Simulation summary

When Rb4OBr2 (No. 139) is calculated with r2SCAN+rVV10 and r2SCAN, the ν of the strongest IR band is 238 1/cm, the IR intensity of the most intense mode is 672 km/mol, the combined IR intensity of all vibrational modes is 1276 km/mol and the highest polar longitudinal optical phonon frequency is 302 1/cm. When Y4CoRu (No. 15) is calculated with r²SCAN, the mass density is 5.78 g/cc. We ran r2SCAN+U on Cs3CrF6 (No. 12) and found that its total magnetic moment per atom is 0.30 Bohr magnetons per atom. We ran r2SCAN+rVV10 on K3Sc3ZrTe8 (No. 166) and found that its electric field gradient (EFG) V_zz at potassium nuclei is -1.21 ×10²¹ V/m², its EFG asymmetry parameter η at the K site is 0.47, its unsigned quadrupole coupling constant (QCC) of K is 1.76 MHz, its maximum potassium nuclear quadrupole resonance (NQR) frequency is 0.911 MHz, its electric field gradient (EFG) V_zz at scandium nuclei is -0.61 ×10²¹ V/m² and its EFG asymmetry parameter η at the Sc site is 0.72. We ran r²SCAN on Ca3Pt8Au (No. 160) (remark: metallic, and in good metals electrons carry most of the heat) and found that its B/G is 2.39, its longitudinal sound velocity is 4.13 km s⁻¹, its shear sound velocity is 2.14 km s⁻¹, its mean sound speed is 2.40 km s⁻¹, its Debye characteristic temperature is 271 K and its minimum lattice thermal conductivity κ_min is 0.68 W m⁻¹ K⁻¹. We ran r2SCAN+rVV10 with HSE06 band edges on PbI2 on MoSe2 (remark: this method failed a lab check: barrier for holes) and found that its valence band step from PbI2 to MoSe2 is 1.186 eV. When a-Si0.51Ta0.32Al0.17O1.15N0.62 is calculated with r²SCAN (remark: a learned potential made the glass), the energy of formation (E_form) is -2.187 eV per atom. When WCrB (No. 62) is calculated with r²SCAN, the CIELAB lightness L* is 77, the colour parameter a* is 1, the CIE b* is 1 and the CIELAB chroma C* is 1. In the lab, MgTe (P63mc) shows a volume of 33.00 Å³/atom (diffraction). When magnesium telluride (MgTe) (No. 216) is calculated with r²SCAN, the cell volume per atom is 33.8 Å3/atom. We ran MACE-MPA-0+D3(BJ) (machine-learned potential) on LiNbOsSn (No. 216) and found that its heat of formation is -0.33 eV per atom. We ran r2SCAN+rVV10 shifted to the HSE06 gap on CeCdI6 (No. 162) and found that its calculated absorption edge offset above E_g is 0.23 eV, its direct absorption onset at α = 10 μm⁻¹ is 2.09 eV, its direct optical absorption coefficient α at λ = 589 nm is 10 per μm and its maximum theoretical PV efficiency for a 0.5-micrometer-thick absorber (direct absorption only) is 22.3 %. When Sr4Mg3Al(110) surface (No. 123) (14.3 Å thick) is calculated with r2SCAN+rVV10, the E_vac − E_F is 2.87 eV. When a-TiO2–ZrO2–SiO2–Nb2O5 (32.6 mol% TiO2, 30.4 mol% ZrO2, 28.3 mol% SiO2, 8.7 mol% Nb2O5) is calculated with r²SCAN (remark: a learned potential made the glass), the static relative permittivity is 16.629. When CoNi2Sb6 (No. 162) is calculated with r²SCAN, the intensity reflection coefficient at 450 nm is 67 %, the intensity reflection coefficient at 550 nm is 67 %, the intensity reflection coefficient at 633 nm is 66 % and the intensity reflection coefficient at 650 nm is 66 %. When Pd13B2(01-1) surface (No. 2) is calculated with r²SCAN, the specific surface energy is 1.70 J m⁻². We ran SevenNet-0 (machine-learned potential) on TiNb5C3 (No. 157) and found that its cell volume per atom is 14.2 Å3/atom. We ran r2SCAN+rVV10 with HSE06 band edges on N replacing S in ordered Mg0.25Hg0.25Cd0.5S (No. 121) and found that its (3+/2+) triple donor level above the valence band is 0.05 eV, its (3+/2+) triple donor level below the conduction band is 2.16 eV, its (2+/+) double donor level above the valence band is 0.41 eV, its (2+/+) double donor level below the conduction band is 1.81 eV, its (+/-) transition level above the valence band is 0.73 eV and its (+/-) transition level below the conduction band is 1.49 eV. When Sr2Pt3AuSb4 (No. 115) is calculated with r²SCAN, the intensity reflection coefficient at 450 nm is 41 %, the intensity reflection coefficient at 550 nm is 45 %, the intensity reflection coefficient at 633 nm is 49 % and the intensity reflection coefficient at 650 nm is 51 %. We ran r2SCAN+rVV10 on amorphous Hf72Mg21Si7 oxide (remark: a learned potential made the glass) and found that its ρ is 8.065 g/cc, its Young's modulus is 135.940 GPa, its average cation coordination number is 5.958, its average distance between bonded atoms is 2.070 Å and its formation energy relative to the pure elements is -3.543 eV per atom. When Hf2CrNi (No. 123) is calculated with r²SCAN, the heat of formation is -0.13 eV per atom. We ran r²SCAN on HfPdPtAu (No. 119) and found that its imaginary part of the interband dielectric function at 0.5 eV is 0.10, its imaginary part of the interband dielectric function at 0.75 eV is 1.5, its imaginary part of the interband dielectric function at 1 eV is 6.1, its imaginary part of the interband dielectric function at 1.25 eV is 8.3, its imaginary part of the interband dielectric function at 1.5 eV is 13 and its imaginary part of the interband dielectric function at 2 eV is 28. We ran r²SCAN on the 121Sb Mössbauer resonance in YbCuSb2 (No. 129) and found that its mean isomer shift δ with respect to InSb is -0.22 mm/s. When Na2CuAl3Si3(001) surface (No. 44) is calculated with r²SCAN, the specific surface energy is 0.26 J m⁻². We ran r²SCAN on AgZnIrF6 (P-31c) (at 300 K) and found that its median mean free path of heat-carrying phonons is 8.0 nm, its median group velocity v_g of the heat carriers is 1.5 km s⁻¹ and its median phonon scattering time for heat-carrying modes is 4.8 ps. We ran HSE06 on C9H14O2 (No. 4) and found that its calculated energy band gap is 5.25 eV. We ran r2SCAN+rVV10 on Cs3Ag2PbBr9 (No. 164) and found that its average partial charge on cesium by Bader partitioning is 0.87 e, its average partial charge on silver by Bader partitioning is 0.63 e, its average partial charge on lead by Bader partitioning is 1.23 e and its average partial charge on bromine by Bader partitioning is -0.56 e. We ran r2SCAN+rVV10 on KNaAgP (No. 11) and found that its average partial charge on potassium by Bader partitioning is 0.73 e, its average partial charge on sodium by Bader partitioning is 0.82 e, its average partial charge on silver by Bader partitioning is -0.22 e and its average partial charge on phosphorus by Bader partitioning is -1.33 e. When SrPt6B2 (P6/mmm) is calculated with r²SCAN, the (ρλ)_max (worst transport axis) is 15.7 ×10⁻¹⁶ Ω m². When EuCuIn4(112) surface (No. 63) (terminated by In over Cu) is calculated with r²SCAN, the out-of-plane displacement of outer indium atoms (positive away from the slab centre) is 0.02 Å. When YNiAl11 (No. 12) is calculated with r²SCAN, the stiffness coefficient c44 is 50.2 GPa, the stiffness coefficient c55 is 36.5 GPa, the stiffness coefficient c66 is 33.9 GPa, the stiffness coefficient c15 is -2.9 GPa, the stiffness coefficient c25 is -8.6 GPa and the stiffness coefficient c35 is 3.4 GPa. When a H interstitial in MgMoO4·H2O (No. 2) (optimal growth conditions for forming the defect) is calculated with r2SCAN with HSE06 band edges, the defect formation energy ΔH_D,q (q = +1, E_F = E_V) is -2.38 eV, the defect formation energy ΔH_D,q (q = 0, E_F = E_V) is 1.86 eV and the defect formation energy ΔH_D,q (q = -1, E_F = E_V) is 6.75 eV. When undoped AgAlO2 (Pna21) is measured, the band gap is 2.95 eV (powder). We ran HSE06 on Sb replacing Al in silver aluminium oxide (AgAlO2) (No. 194) (1 out of 8) and found that its calculated widest band gap in the vicinity of the Fermi level is 1.381 eV and its calculated HOMO-LUMO energy gap ΔE_HL is 0.000 eV.